Task: estimate the r2SCAN+U result for Co3TiO6 in R3.
Answer: magnetization M 0.70 μB/atom

Q: What does DFT (r2SCAN) give for MnFeNi<sub>2</sub> in P4/mmm, #123?
A: The magnetization M is 2.06 μB/atom.

Task: estimate the r2SCAN+U result for ScCrF<sub>6</sub> in Imma, #74.
Answer: magnetization M 0.00 μB/atom

Q: What does DFT (LDA) give for Sr2Nb2O7 in Cmc21?
A: The magnetization M is 0.00 μB/atom.

Q: What does DFT-PBEsol give for U<sub>3</sub>NbSb<sub>5</sub> in P6<sub>3</sub>/mcm, #193?
A: The magnetization M is 0.74 μB/atom.

Task: estimate the DFT (r2SCAN) result for Mn<sub>2</sub>Be<sub>17</sub> in C2/m, #12.
Answer: magnetization M 0.28 μB/atom

As measured, FePt (P4/mmm) has a net moment of 1.7 μB/atom.
Task: estimate the DFT-PBE result for fct iron platinum.
Answer: magnetization M 1.65 μB/atom

Measurements on Ni2FeGa (orthorhombic martensite) find a saturation moment per atom of 0.792 μB (5 K).
Q: What does DFT (r2SCAN) give for austenitic Ni<sub>2</sub>FeGa?
A: The magnetization M is 0.94 μB/atom.

Task: estimate the DFT (r2SCAN) result for Li2LaP2 in I4/mmm.
Answer: magnetization M 0.00 μB/atom

Q: What does r2SCAN+U give for FeGaO<sub>2</sub>Cl<sub>2</sub> in P2<sub>1</sub>, #4?
A: The magnetization M is 0.00 μB/atom.

Q: What does DFT (r2SCAN) give for CsNa<sub>2</sub> in Imma, #74?
A: The magnetization M is 0.00 μB/atom.

Q: What does r2SCAN+rVV10 give for Hf<sub>8</sub>B<sub>2</sub>As<sub>2</sub>Te<sub>5</sub> in R-3m, #166?
A: The magnetization M is 0.00 μB/atom.

Task: estimate the DFT-PBEsol result for YCBr in C2/m, #12.
Answer: magnetization M 0.00 μB/atom

Q: What does DFT (r2SCAN) give for Rh2Te in Fm-3m?
A: The magnetization M is 0.00 μB/atom.

Task: estimate the DFT (r2SCAN) result for thulium orthoferrite (TmFeO<sub>3</sub>) in Pnma, #62 (remark: 4f moments left out).
Answer: magnetization M 0.00 μB/atom

Task: estimate the DFT (r2SCAN) result for La<sub>2</sub>NiPdO<sub>6</sub> in P2<sub>1</sub>/c, #14.
Answer: magnetization M 0.00 μB/atom